* bixbyite In2O3, pair made of Mg incorporated on the In sublattice and Si incorporated on the In sublattice: PBE0 donor level (0/+) above Ev 1.37 eV
* Ca3Se2S (space group P-3m1): r²SCAN+rVV10 (remark: without LO-TO splitting) highest Γ-point phonon frequency 293 1/cm
* PdSiTe3 (space group C2/m): HSE06 theoretical smallest direct gap 1.30 eV, bandgap calculated with spin–orbit coupling (SOC) 1.11 eV, theoretical Eg^dir (with SOC) 1.31 eV
* amorphous Si63B21Mg16 oxynitride with 22% N: r²SCAN+rVV10 (remark: a learned potential made the glass) longitudinal speed of sound 6.44 km/s, transverse sound speed cT 3.83 km/s
* SrSbSe2F (space group P4/nmm): r²SCAN+rVV10 F 2p orbital occupancy per atom 5.8, band center ε_2p − EF of occupied F states -5.49 eV
* Ba3In2Sn7 (space group R-3m): r²SCAN Bader volume averaged over Ba sites 30.7 Å3, Bader volume averaged over In sites 27.9 Å3, Bader volume averaged over Sn sites 33.8 Å3
* Pt8PdAu3 (space group C2/m): MACE-MPA-0 (machine-learned potential) incompressibility 200 GPa
* Al3PAs2 (space group Imm2): r²SCAN lowest zone-centre optic mode frequency (negative when imaginary) 104.5 1/cm, mean κ_lat (T = 300 K) 56.42 W/(m·K), Tr(κL)/3 at 300 K with zero isotopic mass variance 56.42 W/(m·K)
* Mg3In4Sn2 (space group C2/c): r²SCAN In 5s projected DOS at the Fermi level (states/eV per In atom) 0.12, In 5p projected DOS at the Fermi level (states/eV per In atom) 0.35, Sn 5s projected DOS at the Fermi level (states/eV per Sn atom) 0.083, Sn 5p projected DOS at the Fermi level (states/eV per Sn atom) 0.43
* NaP (space group P2_12_12_1), N incorporated on the P sublattice, on the 4a site, fractional coordinates 0.11, 0.56, 0.53: r²SCAN with HSE06 band edges donor level (0/+) above Ev 0.15 eV, donor level (0/+) below Ec 1.40 eV, acceptor level (-/0) above Ev 1.36 eV, acceptor level (-/0) below Ec 0.19 eV
* Nb6Mo5Rh (space group Immm): r²SCAN D(EF) 0.55 per eV per atom
* Fr4PoS (space group P4/mmm): r²SCAN+rVV10 effective mass of electrons in the (001) plane 0.27 m0, c-axis electron effective mass 0.26 m0
* Ni3Sn4 (space group C2/m): MS2 cell volume per atom 17.8 Å³/atom [experiment: volume = 17.86 Å³/atom (diffraction)]
* BaMgF4 (space group Cmc2_1): PBEsol elastic stiffness coefficient c33 95.7 GPa, elastic stiffness coefficient c44 22.2 GPa, elastic stiffness coefficient c66 30.7 GPa
* Y6Ge2TeS3 (space group C2/m): r²SCAN ωp 3.48 eV, root-mean-square Fermi velocity 6.45 ×10⁵ m/s, figure of merit ρ0λ 26.9 ×10⁻¹⁶ Ω m², ħω_p,min 2.83 eV, ħω_p (max) 3.86 eV, product of bulk resistivity and mean free path (ρ0λ) along the optimal axis 21.3 ×10⁻¹⁶ Ω m²
* Mg4Ce2PtNi (space group Pm): mBEEF highest spin magnetic moment among all atomic sites 0.935 μB